Calculated properties

K2CdNp3O12 [C2/m] was studied in DFT-r2SCAN, where its effective electron mass in the b direction equals 24 m₀.

SrNpTaO6 [P-31c] was studied in DFT-r2SCAN, where its in-plane (ab) electron effective mass equals 5.0 m₀.

Within r2SCAN+rVV10, C10H20O3S2 [P-1] is found to have an electron effective mass at 3° from [1−11] of 2.4 m₀, an electron effective mass at 2° from [1−1−1] of 13 m₀ and an electron effective mass at 15° from [110] of 40 m₀.

Within r2SCAN+U, Ba2AgNi3F12 [C2/m] is found to have an effective mass of electrons along the crystallographic a axis of 5.9 m₀ and an effective electron mass in the b direction of 20 m₀.

Within DFT-r2SCAN, CuBe2GaSe4 [I-42m] is found to have an in-plane (ab) electron effective mass of 0.52 m₀ and a me* along c of 0.44 m₀.

Within r2SCAN+rVV10, (CH3NH3)2KRuBr6 [P-3m1] is found to have an in-plane (ab) electron effective mass of 2.9 m₀.

Within r2SCAN+rVV10, NaLa2PaS6 [R3] is found to have an in-plane (ab) electron effective mass of 24 m₀ and a me* along c of 31 m₀.

Within r2SCAN+rVV10, KAgSiAs2 [Cmme] is found to have an effective mass of electrons along the crystallographic a axis of 0.45 m₀, a me* along c of 0.53 m₀ and an effective electron mass in the b direction of 0.59 m₀.

BaSn2F10 [C2/c] was studied in DFT-r2SCAN, where its effective electron mass in the b direction equals 0.63 m₀, its electron effective mass at 14° from [101] equals 0.70 m₀ and its effective electron mass m*e (∥ [10−1]) equals 0.76 m₀.

Th(C2O4)2·2H2O [C2/c] was studied in r2SCAN+rVV10, where its me* at 8° from c equals 7.4 m₀ and its effective electron mass in the b direction equals 11 m₀.

Within DFT-r2SCAN, Na2CaCdF6 [P2_1/c] is found to have a me* at 7° from the ab-plane normal of 0.61 m₀ and a conduction-band effective mass normal to that direction of 0.60 m₀.

RhSi3P3 [P1] was studied in DFT-r2SCAN, where its electron effective mass at 25° from [011] equals 0.23 m₀, its electron effective mass at 22° from [110] equals 0.51 m₀ and its electron effective mass at 11° from [1−11] equals 0.89 m₀.

Within r2SCAN+rVV10, Cs3YSc2Te6 [C2/m] is found to have an electron effective mass along a direction 2° from [100] of 0.51 m₀, an effective electron mass in the b direction of 0.52 m₀ and a me* at 2° from the ab-plane normal of 0.77 m₀.

Within DFT-r2SCAN, RbSn2(PO4)3 [R-3] is found to have an in-plane (ab) electron effective mass of 0.55 m₀ and a me* along c of 0.50 m₀.

Cd3PI2Br [Pm] was studied in r2SCAN+rVV10, where its effective electron mass in the b direction equals 0.21 m₀, its CB effective mass me* at 15° from the a* direction equals 0.22 m₀ and its me* at 15° from c equals 0.25 m₀.

CsGeSb [P3m1] was studied in r2SCAN+rVV10, where its in-plane (ab) electron effective mass equals 0.31 m₀ and its me* along c equals 0.44 m₀.

Within r2SCAN+rVV10, Mn3GeS7 [P1] is found to have an effective mass of electrons at an angle of 6° to the crystallographic b axis of 0.42 m₀, a me* at 11° from c of 0.93 m₀ and a conduction-band effective mass along the bc-plane normal of 30 m₀.

Ba2BeZrS5 [Cmc2_1] was studied in r2SCAN+rVV10, where its effective mass of electrons along the crystallographic a axis equals 0.27 m₀, its me* along c equals 1.0 m₀ and its effective electron mass in the b direction equals 2.6 m₀.

CsRbSr2As2 [P4mm] was studied in r2SCAN+rVV10, where its in-plane (ab) electron effective mass equals 0.24 m₀ and its me* along c equals 0.33 m₀.

Within r2SCAN+U, TlNiSO4 [P2_1/m] is found to have an electron effective mass along a direction 2° from [100] of 0.29 m₀, an effective electron mass in the b direction of 2.1 m₀ and a me* at 2° from the ab-plane normal of 3.3 m₀.

Within r2SCAN+rVV10, C9H15ClN2O3 [P2_1] is found to have an effective electron mass in the b direction of 1.5 m₀ and an effective mass of electrons along the crystallographic a axis of 8.1 m₀.

Within DFT-r2SCAN, BiGa2SbO8 [Cmmm] is found to have an effective mass of electrons along the crystallographic a axis of 0.16 m₀, a me* along c of 0.19 m₀ and an effective electron mass in the b direction of 0.22 m₀.

Within r2SCAN+rVV10, C14H8AgN5 [C2/c] is found to have an electron effective mass at 9° from [101] of 0.70 m₀, an electron effective mass at 10° from [10−1] of 8.4 m₀ and an effective electron mass in the b direction of 43 m₀.

Within r2SCAN+rVV10, aurivilliusite (Hg2OI) is found to have a me* at 13° from c of 0.54 m₀, an effective electron mass in the b direction of 0.56 m₀ and a CB effective mass me* at 13° from the a* direction of 0.86 m₀.

Within r2SCAN+rVV10, CsAgUS3 [Cmcm] is found to have a me* along c of 1.1 m₀ and an effective mass of electrons along the crystallographic a axis of 4.4 m₀.

Within r2SCAN+rVV10, C8H8Br2N4O2Re [C2/c] is found to have an effective electron mass along c* of 4.4 m₀ and an effective mass of electrons along the crystallographic a axis of 35 m₀.

Within DFT-r2SCAN, Ca2La4Ti5O18 [R-3m] is found to have an in-plane (ab) electron effective mass of 1.1 m₀.

Within DFT-r2SCAN, LiLa2HO3 [Immm] is found to have an effective mass of electrons along the crystallographic a axis of 0.54 m₀, an effective electron mass in the b direction of 0.63 m₀ and a me* along c of 1.9 m₀.

Within DFT-r2SCAN, K4Cd2PbSn [Amm2] is found to have an effective mass of electrons along the crystallographic a axis of 0.26 m₀, an effective electron mass in the b direction of 0.68 m₀ and a me* along c of 1.9 m₀.

Ba2PbWO6 [C2/m] was studied in DFT-r2SCAN, where its me* at 9° from the ab-plane normal equals 0.56 m₀, its effective electron mass in the b direction equals 0.72 m₀ and its electron effective mass along a direction 9° from [100] equals 0.86 m₀.

In the lab, ZnTe (F-43m) shows an electron mass of 0.13 m_e. In the lab, ZnTe (phase not stated) shows an electron mass of 0.124 m_e (1.5 K, polaron mass). Within r2SCAN+rVV10, wurtzite zinc telluride [P6_3mc] is found to have an in-plane (ab) electron effective mass of 0.14 m₀ and a me* along c of 0.11 m₀.

Within r2SCAN+rVV10, Rb2NaAlAs2 [Ibam] is found to have a me* along c of 0.18 m₀, an effective mass of electrons along the crystallographic a axis of 0.18 m₀ and an effective electron mass in the b direction of 0.19 m₀.